Computed values

Crystal & Space group & Case & Functional & Remark & Result & experiment \\
\hline
Ca2Ru2Zn & No. 71 & - & r²SCAN & - & interband ε2 (3 eV) 14; interband ε2 (5 eV) 4.1 & - \\
RhCu2Al4 & No. 12 & - & r²SCAN+rVV10 & - & volume 13.7 Å³ per atom & - \\
CaGeN2(001)/BaO(100) & - & - & r²SCAN+rVV10 with HSE06 band edges & - & valence offset (film less substrate) 0.872 eV; conduction offset (film less substrate) 1.65 eV & - \\
Zn5Se4S & No. 160 & vanadium-on-Zn substitution, site 3a at 0 0 0.2 & r²SCAN with HSE06 band edges & - & zero phonon line (hole capture at charge 0) 1.45 eV; relaxation energy (hole capture at charge 0) 0.42 eV; mean phonon energy (hole capture at charge 0) 22 meV; lower bound on the Huang Rhys factor (hole capture at charge 0) 18.8; classical barrier to nonradiative capture (hole capture at charge 0) 0.65 eV; emission peak if radiative (hole capture at charge 0) 1.04 eV & - \\
Ac2PbAt2 & R-3m & - & r²SCAN + SOC & - & valence spin splitting 0.00 meV; valence spin splitting coefficient α 0.00 eV Å; conduction spin splitting 0.00 meV; conduction spin splitting coefficient α 0.00 eV Å & - \\
Ti4SnC2Se & P-6m2 & - & GGA-PBEsol & - & resistivity at 300 K 24.3 μΩ cm & - \\
BaAs3 & No. 14 & - & HSE & - & calculated band gap 1.56 eV & - \\
La3OsO8 & P-1 & - & r²SCAN & - & cohesive energy with spin-orbit coupling 6.33 eV/atom & - \\
WMoO6(100) surface & No. 2 & - & r²SCAN & perhaps lowered by a distortion & surface energy 0.51 J/m² & - \\
Fr2CuBrCl3 & No. 107 & - & r²SCAN+rVV10 & - & mean Bader basin volume (Fr) 41.1 Å³; mean Bader basin volume (Cu) 11.2 Å³; mean Bader basin volume (Br) 37.2 Å³; mean Bader basin volume (Cl) 28.7 Å³ & - \\
Mg2IrSn & No. 194 & - & r²SCAN & - & interband ε2 (3 eV) 6.4; interband ε2 (5 eV) 8.4 & - \\
HfTi2Fe3 & No. 123 & - & r²SCAN & - & resistivity times mean free path along worst axis 41.4 ×10⁻¹⁶ Ω m² & - \\
C7H6AgF3N4O3S & No. 4 & - & r²SCAN+rVV10 & - & volume 10.9 Å³ per atom & - \\
K3PbCd2F9 & No. 164 & - & r²SCAN & - & mean Bader charge (K) 0.91 e; mean Bader charge (Pb) 1.60 e; mean Bader charge (Cd) 1.48 e; mean Bader charge (F) -0.81 e & - \\
Mg4In3Ga2 & C2/m & - & r²SCAN & - & interband ε2 (0.5 eV) 107; interband ε2 (0.75 eV) 90; interband ε2 (1 eV) 63; interband ε2 (1.25 eV) 51; interband ε2 (1.5 eV) 38; interband ε2 (2 eV) 29 & - \\
wurtzite AlN & - & - & AK13 & - & mean electron effective mass 0.35 electron masses & - \\
La2Cd2AsPO2 & No. 99 & - & r²SCAN shifted to the HSE06 gap & - & refractive index at long wavelengths 2.97; electronic permittivity 8.82; refractive index at 589 nm 3.46; birefringence at long wavelengths 0.073; birefringence at 589 nm 0.260; onset of direct absorption at 1 per μm 2.07 eV & - \\
RbScW2O8 & No. 164 & - & r²SCAN & - & volume 18.5 Å³ per atom & - \\
MgSi2B12 & No. 62 & Al-on-Si substitution, site 4c at 0.08 0.25 0.87 & r²SCAN with HSE06 band edges & - & zero phonon line (electron capture at charge 0) 1.38 eV; relaxation energy (electron capture at charge 0) 0.29 eV; mean phonon energy (electron capture at charge 0) 75 meV; lower bound on the Huang Rhys factor (electron capture at charge 0) 3.8; classical barrier to nonradiative capture (electron capture at charge 0) 1.05 eV; emission peak if radiative (electron capture at charge 0) 1.10 eV & - \\
ScMo2 & No. 194 & - & r²SCAN & - & bulk modulus 165 GPa & - \\
Sc2Au3Ga5 & No. 36 & - & r²SCAN & - & electrons per atom (filled shells, Ga 4p) 2.4; band centre from the Fermi level (filled shells, Ga 4p) -3.67 eV & - \\
Rb6PaO6 & No. 148 & - & r²SCAN & - & states at the Fermi level per eV per atom of its element (Pa 6d) 0.006; states at the Fermi level per eV per atom of its element (Pa 5f) 0.50; states at the Fermi level per eV per atom of its element (O 2p) 1.37 & - \\
Ga4Se3S & No. 186 & - & r²SCAN+rVV10 shifted to the HSE06 gap & - & refractive index at long wavelengths 2.63; electronic permittivity 6.91; refractive index at 589 nm 2.85; birefringence at long wavelengths 0.050; birefringence at 589 nm 0.067; onset of direct absorption at 1 per μm 2.21 eV & Ga4Se3S (alloy, P-6m2): refractive index = 2.78 (in the basal plane, 300 K, near-normal reflectance) \\
Mn2AlGe & No. 107 & +1% uniaxial strain along [110] & PBEsol+DMFT & - & largest lasting moment of a d shell in the paramagnet 0.427 μB; largest instantaneous moment of a d shell 2.013 μB; mass enhancement of the quasiparticles 1.559 & - \\